DFT results

## NiAs-type ScTe
r2SCAN, from the Fermi surface results
average plasma frequency: 3.09 eV

## Ag<sub>3</sub>TeS<sub>3</sub>Cl (No. 160)
DFT (PBE) results
average electron effective mass: 0.25 m_e

## CrMn<sub>2</sub>Se<sub>3</sub> (No. 193)
HSE06 hybrid DFT results
calculated energy band gap: 0.48 eV

## PdCa<sub>2</sub>Te (No. 166)
r2SCAN+rVV10 results
remark: without LO-TO splitting
maximum zone-center phonon frequency (no LO-TO splitting): 229 cm⁻¹

## Ge<sub>2</sub>SiC (No. 115), -3% biaxial strain in the (001) plane
r2SCAN meta-GGA results
unit cell dimension a: 3.463 Å
unit-cell parameter c: 5.245 Å
mass density: 4.894 g cm⁻³
average nearest-neighbour interatomic distance: 2.116 Å
shortest Ge–neighbor distance in the first coordination shell: 2.054 Å
largest Ge–ligand distance in the first coordination shell: 2.302 Å

## Be<sub>2</sub>Hf (No. 191)
r2SCAN, for the best-conducting or the mean polarisation results
energy of the lowest-lying plasmon mode for the most conducting or the mean polarization: 18.21 eV

## Ta (No. 229)
LAK results
D(E) averaged from about 0.2 eV below to about 0.2 eV above E<sub>F</sub>: 1.245 states/eV per atom
mean Fermi velocity ⟨v<sub>F</sub>⟩: 5.862 10⁵ m/s

## Bi<sub>6</sub>Ca<sub>3</sub>Te<sub>2</sub>Cl<sub>8</sub> (No. 166)
r2SCAN+rVV10 results
volume per atom: 31.7 A^3/atom

## γ-CuTi, -1.2% biaxial strain in the (110) plane
DFT (PBE) results
volume per atom: 14.3 A^3/atom
lab value: unstrained CuTi (P4/nmm): volume = 14.22 Å³/atom (diffraction)

## Cu(OH)F (P21/c)
r2SCAN+rVV10 results
volume per atom: 9.6 A^3/atom
lab value: volume = 9.87 Å³/atom (diffraction)

## Nb<sub>3</sub>AsTe<sub>3</sub> (No. 176)
r2SCAN+rVV10 results
mass density: 7.27 g cm⁻³
energy above the lowest-energy combination of other phases: -11 meV per atom
cohesive energy E<sub>c</sub>: 5.05 eV atom⁻¹
electronic density of states at the Fermi level N(E<sub>F</sub>): 0.33 per eV per atom

## Ba7In2SbN2 (Cmmm)
r2SCAN+rVV10 results
total magnetic moment per atom: 0.08 Bohr magnetons per atom

## AlGa<sub>2</sub>P<sub>2</sub>As (No. 156), Si<sub>Ga</sub> defect (next to 1 As and 3 P), 1 in 8
rSCAN results
calculated max. energy gap near E<sub>F</sub>: 1.346 eV
calculated gap between the highest occupied and lowest unoccupied levels: 0.000 eV

## Pt<sub>3</sub>Nb<sub>5</sub> (No. 69)
r2SCAN meta-GGA results
mass density: 12.90 g cm⁻³
cohesive energy E<sub>c</sub>: 6.67 eV atom⁻¹
electronic density of states at the Fermi level N(E<sub>F</sub>): 0.917 per eV per atom

## LuYHg2 (Fm-3m)
isotropic Eliashberg theory in r2SCAN results
isotropic Eliashberg T<sub>c</sub> (r2SCAN): 0.5 K

## AlYN<sub>2</sub> (No. 156), -1% biaxial strain in the (0001) plane
HSE06@PBE results
calculated lowest direct band-gap energy E<sub>dir</sub>: 3.795 eV

## PtScSi (No. 189)
DFT (PBE) results
total magnetic moment per atom: 0.00 Bohr magnetons per atom

## Na<sub>3</sub>SbO<sub>4</sub> (No. 13)
r2SCAN meta-GGA results
fraction of the phonon thermal conductivity carried by interband tunneling at room temperature (r2SCAN BTE): 11 %
ratio of maximum to minimum directional lattice thermal conductivity at room temperature from the Boltzmann transport equation with the r2SCAN functional: 1.55
300 K lattice thermal conductivity (LTC) in the lowest-κ direction from r2SCAN Boltzmann transport calculations: 2.67 W/m·K
mean fractional phonon linewidth ⟨Γ/ω⟩ at room temperature from r²SCAN: 2.9 %
r2SCAN-BTE phonon thermal conductivity at room temperature, maximised over all directions: 4.15 W/m·K
MFP below which phonons contribute 50% of κ<sub>lat</sub> at room temperature (r²SCAN, BTE): 21.7 nm

## Rh<sub>2</sub>PtPdTe<sub>4</sub> (No. 164)
r2SCAN+rVV10 results
total magnetic moment per atom: 0.00 Bohr magnetons per atom

## Pt<sub>2</sub>HfS<sub>6</sub> (No. 162), freestanding sheet, 2 layers
rVV10 results
surface ionization potential (IP): 6.16 eV

## Al3P2N (P3m1)
DFT-LDA results
wavenumber of the lowest-lying optical phonon at the Brillouin zone centre (negative if imaginary): 88.18 cm⁻¹

## RbGeBr<sub>3</sub> (No. 33)
r2SCAN+rVV10 results
mass density: 3.90 g cm⁻³
energy above the lowest-energy combination of other phases: -5 meV per atom
cohesive energy E<sub>c</sub>: 3.05 eV atom⁻¹

## GdNdB<sub>2</sub>O<sub>6</sub> (No. 11)
a learned potential, quasi-harmonic to first order, on a structure that the potential relaxed and DFT didn't results
average linear thermal expansion coefficient at room temperature (machine-learning potential): 11.8 ×10⁻⁶ K⁻¹
average coefficient of linear thermal expansion between 300 and 1000 K from a machine-learned interatomic potential: 13.0 ×10⁻⁶ K⁻¹
Grüneisen parameter γ at room temperature (MLIP): 1.77
MLIP-predicted isochoric thermal pressure coefficient at room temperature: 4.31 MPa/K

## luzonite-type Ga<sub>3</sub>AlAs<sub>4</sub>
r2SCAN meta-GGA results
unit cell dimension a: 5.670 Å

## Ba<sub>2</sub>NH (No. 166)
DFT (PBEsol) results
stiffness matrix element C33: 55.56 GPa
stiffness matrix element C44: 19.71 GPa
Poisson's ratio (Voigt–Reuss–Hill average): 0.257
longitudinal wave velocity of the polycrystalline aggregate: 3.551 km s⁻¹
speed of sound (shear waves, polycrystal): 2.030 km s⁻¹
Debye temperature derived from elastic moduli: 235.4 K

## Cd<sub>2</sub>YSbO<sub>6</sub> (No. 146)
HSE06 hybrid DFT results
volume per atom: 13.3 A^3/atom

## Al<sub>3</sub>IrCo<sub>2</sub> (No. 164)
DFT-LDA results
remark: doubtful
D(E) averaged from about 0.4 eV below to about 0.4 eV above E<sub>F</sub>: 0.368 states/eV per atom

## wurtzite ZnO, +0.75% biaxial strain in the (0001) plane
DFT (PBEsol) results
wavenumber of the lowest-lying optical phonon at the Brillouin zone centre (negative if imaginary): 89.44 cm⁻¹
average lattice thermal conductivity at room temperature: 46.63 W/m·K
lattice contribution to the thermal conductivity normal to the c axis at room temperature: 45.07 W/m·K
lattice thermal conductivity in the c direction at room temperature: 49.75 W/m·K
average lattice thermal conductivity of the isotopically pure crystal at room temperature: 51.41 W/m·K
lab value: unstrained ZnO (P63mc): thermal conductivity = 60 W/(m K) (ceramic, 298 K, 0.5% porosity), thermal conductivity = 55 W/(m K) (along c, 295 K, time-domain thermoreflectance); unstrained ZnO (wurtzite, P63mc): thermal conductivity = 60 W/(m K) (in the basal plane)

## wurtzite GaN (P63mc), -0.8% biaxial strain in the (11-20) plane
Stillinger-Weber (force field) results
strain-induced change in total energy: 1.783 meV per atom
half-trace of the in-plane stress tensor (compression negative): -3.114 GPa

## CrOF<sub>2</sub> (No. 151)
DFT (PBE) results
mass density: 3.91 g cm⁻³
energy above the lowest-energy combination of other phases: 89 meV per atom
cohesive energy E<sub>c</sub>: 4.62 eV atom⁻¹

## BN (No. 216)
DFT (PBEsol) results
remark: without LO-TO splitting
maximum zone-center phonon frequency (no LO-TO splitting): 1047 cm⁻¹
lab value: highest zone-centre phonon = 1056 cm⁻¹ (zinc blende (cubic), Raman scattering)

## Rh<sub>2</sub>FeMg (No. 225)
r2SCAN meta-GGA results
total magnetic moment per atom: 1.10 Bohr magnetons per atom